DFT results

Calculations on Mg6RhBi2 in Immm with r²SCAN+rVV10 yield a volume of 25.0 Å³ per atom.
With DFT-r2SCAN, we obtain for Au8GaGe2 in P2/m a volume of 18.4 Å³ per atom.
Calculations on Ba7PtAu3 in Cm with DFT-r2SCAN yield a volume of 41.0 Å³ per atom.
With r²SCAN+rVV10, we obtain for La₄S₄Te₃ in C2/m, no. 12 a volume of 32.1 Å³ per atom.
Calculations on As₄CdGa₂Pb in I4̄2m, no. 121 with DFT-PBEsol yield a volume of 25.9 Å³ per atom.
With DFT-PBEsol, we obtain for Sc4IrCoPd2 in R-3m a volume of 16.4 Å³ per atom.
With DFT-r2SCAN, we obtain for La₂MgZn₂ in Cmmm, no. 65 a volume of 26.5 Å³ per atom.
As measured, unstrained Li2O (Fm-3m) has a volume of 8.18 Å³/atom (diffraction). Calculations on anticotunnite dilithium oxide (+1.5% biaxial strain parallel to (100)) with SevenNet-l3i5+D3(BJ) (machine-learned potential) yield a volume of 7.4 Å³ per atom.
With DFT-PBEsol, we obtain for S₁₂WY₆ in R3̄, no. 148 a volume of 22.3 Å³ per atom.
Calculations on Al₈CoMo₂Pt in R3, no. 146 (-4.5% biaxial strain parallel to (101̄0)) with EAM (force field) yield a volume of 15.3 Å³ per atom.
In experiments on CuZn (Pm-3m), the volume is 12.77 Å³/atom (diffraction). Calculations on B2 CuZn with r²SCAN0 yield a volume of 12.6 Å³ per atom.
With DFT-r2SCAN, we obtain for CaSnGe2O6 in C2/c a volume of 14.3 Å³ per atom.